Formula; Space group; System; Method; Remark; Result; experiment
HfRuIrTl; F-43m; -; LDA; -; "density of states within about 0.2 eV of the Fermi level 0.156 states/eV per atom; mean Fermi velocity 4.078 10⁵ m/s"; -
Cs4PuCl7; C2/m, #12; -; r2SCAN+rVV10; -; hole mass (along b) 24 m_e; -
rock-salt sodium fluoride; Fm-3m, #225; -; PBE; -; "highest phonon at Γ with LO-TO splitting 389 cm⁻¹; LO phonon at Γ 389 cm⁻¹"; zone-centre LO phonon 414 cm⁻¹ (infrared reflectivity oscillator fit)
amorphous SiMgOxNy (Si:Mg = 57:43, O:N = 44:56); -; -; r2SCAN with HSE06's shift; a learned potential made the glass; "theoretical Tauc gap 4.464 eV; refractive index at 633 nm 1.830"; -
amorphous Zn0.79Sn0.21O1.21; -; -; r2SCAN+rVV10; a learned potential made the glass; "electronic dielectric constant 4.27; static dielectric constant 14.0"; -
VMn2Ga; Fm-3m, #225; -; PBEsol; doubtful; volume 11.8 Å³ per atom; volume 14.15 Å³/atom (diffraction)
Sr3P14; P21/c; C on P's site, site 4e at 0.25 0.0 0.68, in the growth that favours it most; r2SCAN with HSE06 band edges; -; "formation energy with Fermi level at valence band top (charge +1) 1.88 eV; formation energy with Fermi level at valence band top (charge 0) 2.55 eV; formation energy with Fermi level at valence band top (charge -1) 3.37 eV"; -
Sr3CaPtO6; R-3c, #167; n-type carriers; r2SCAN with spin–orbit coupling; -; "Seebeck coefficient at 300 K (doping 1e+18 per cm³) -783 μV/K; Seebeck coefficient at 300 K (doping 1e+19 per cm³) -584 μV/K; Seebeck coefficient at 300 K (doping 1e+20 per cm³) -386 μV/K; Seebeck coefficient at 300 K (doping 1e+21 per cm³) -191 μV/K"; -
RbNaPoCl6; P312; -; r2SCAN+rVV10; -; "mean Bader charge (Rb) 0.89 e; mean Bader charge (Na) 0.88 e; mean Bader charge (Po) 2.04 e; mean Bader charge (Cl) -0.63 e"; -
Na3In5F12; Im-3, #204; wavelength: 633, thickness: 10; r2SCAN+rVV10; -; "least plasma energy over polarisations 2.43 eV; ratio of the second-greatest to the greatest of the three principal plasma energies 1; width of the clear window above the lowest plasmon 0.00 eV; reflectance at 633 nm 23 %; plasmonic quality −ε1/ε2 at 633 nm 0.10; lightness L* 41"; -
Be3ZnS2Te2; P3m1, #156; -; HSE06; -; theoretical band gap 1.72 eV; -
amorphous Ti0.85Bi0.08Si0.07O1.96; -; -; r2SCAN+rVV10; a learned potential made the glass; "harmonic heat capacity (500 K) 0.714 J/(g K); harmonic heat capacity (600 K) 0.742 J/(g K)"; -
ScP2S6; R3; at 300 K; r2SCAN+rVV10; -; "median free path (heat carriers) 33 nm; median speed (heat carriers) 2.4 km/s; median lifetime (heat carriers) 13 ps"; -
matlockite-type strontium fluorobromide; -; -; HSE06; -; "theoretical least direct gap 6.47 eV; theoretical band gap with spin-orbit coupling 6.28 eV; theoretical least direct gap with spin-orbit coupling 6.28 eV"; -
YLaAl4; F-43m, #216; -; PET-OMat-S (machine-learned potential); -; lowest optical phonon at the zone centre (negative if imaginary) 127.8 cm⁻¹; -
Mg5Pd4Pt; P4/mmm, #123; -; r2SCAN+SOC; doubtful; density of states within about 0.2 eV of the Fermi level 0.256 states/eV per atom; -
MnAl12; Im-3, #204; -; r2SCAN-L; -; density of states within about 0.4 eV of the Fermi level 0.295 states/eV per atom; -
K2Na4Ge2O7; P21, #4; -; r²SCAN; -; "electron density of states mass 0.44 m_e; effective density of conduction states at 300 K 7.3e+18 per cm³; distance to the next conduction band 0.05 eV; hole mass 34 m_e; hole density of states mass 21 m_e; effective density of valence states at 300 K 2.5e+21 per cm³"; -
Ga2GeO5; Pnnm; electrons; r2SCAN with spin–orbit coupling; -; highest power factor over relaxation time (900 K) 12 ×10¹⁰ W/(m K² s); -
BaAgSb; P63/mmc, #194; H interstitial (H_i); DD-RSH-CAM; -; "transition level above valence band (0/-1) 0.00 eV; transition level below conduction band (0/-1) 0.43 eV"; -
Ra3MgTaNbO9; P3m1; -; r²SCAN; -; "mean Bader charge (Ra) 1.62 e; mean Bader charge (Mg) 1.77 e; mean Bader charge (Ta) 2.94 e; mean Bader charge (Nb) 2.79 e; mean Bader charge (O) -1.37 e"; -
BaSbO2Cl; Cmcm, #63; -; r²SCAN; -; "rms displacement at 298 K (O, a) 0.095 Å; rms displacement at 298 K (O, b) 0.126 Å; rms displacement at 298 K (O, c) 0.093 Å; rms displacement at 298 K (Cl, a) 0.135 Å; rms displacement at 298 K (Cl, b) 0.140 Å; rms displacement at 298 K (Cl, c) 0.110 Å"; -
Sc5Sb4As; I4/mmm, #139; -; r²SCAN; -; "colour CIELAB (L*) 72; colour CIELAB (a*) 1; colour CIELAB (b*) 0.00; colour CIELAB (C*) 1"; -
Rb2ZnH4; Pnma, #62; vacant H site (Va_H), 4c site (0.46, 0.25, 0.59); HSE06; -; "transition level above valence band (+1/0) 3.10 eV; transition level below conduction band (+1/0) 2.09 eV; transition level above valence band (0/-1) 4.15 eV; transition level below conduction band (0/-1) 1.04 eV"; -
Na3LiTeO5; P-1, #2; -; r²SCAN; -; "gap slope with pressure 50.3 meV/GPa; theoretical gap slope with log volume -2.93 eV; hydrostatic bulk modulus 58.2 GPa"; -
Bi3SbSe3Te3; R3m; -; vdW-DF-cx; doubtful: it includes the strain energy of another functional's geometry; formation energy -0.30 eV per atom; -
Ca7Ni20H23; Cmmm, #65; double counting: fixed, bands: pbesol, kelvin: 600; PBEsol+DMFT at 600 K with a fixed double counting, paramagnetic; -; "paramagnet's gap by DMFT 0.0 eV; mass enhancement by DMFT 1.90; electronic heat capacity coefficient γ by DMFT, per formula unit 177.9 mJ/(mol K²); paramagnet's largest lasting local moment along one axis by DMFT 0.27 μB; largest instantaneous local moment along one axis by DMFT 1.01 μB"; -
BYNO; C2/m, #12; -; r2SCAN shifted to the HSE06 gap; -; "refractive index at long wavelengths 2.05; electronic permittivity 4.21; refractive index at 589 nm 2.10; birefringence at long wavelengths 0.008; birefringence at 589 nm 0.008; Abbe number 31"; -
CeFe2H6; Cmmm; (021) surface; r²SCAN; -; surface energy 0.76 J/m²; -
C6H9N3O5; P-1; -; r2SCAN+rVV10; -; "mean Bader basin volume (C) 7.2 Å³; mean Bader basin volume (H) 3.3 Å³; mean Bader basin volume (O) 16.5 Å³; mean Bader basin volume (N) 14.9 Å³"; -
Tl4La3YS8; R-3m; -; r2SCAN+rVV10; -; "mean Bader basin volume (Tl) 31.0 Å³; mean Bader basin volume (La) 21.1 Å³; mean Bader basin volume (Y) 15.0 Å³; mean Bader basin volume (S) 30.9 Å³"; -
YAlO2S; P4mm, #99; -; DD-RSH-CAM; -; theoretical smallest direct gap 5.450 eV; -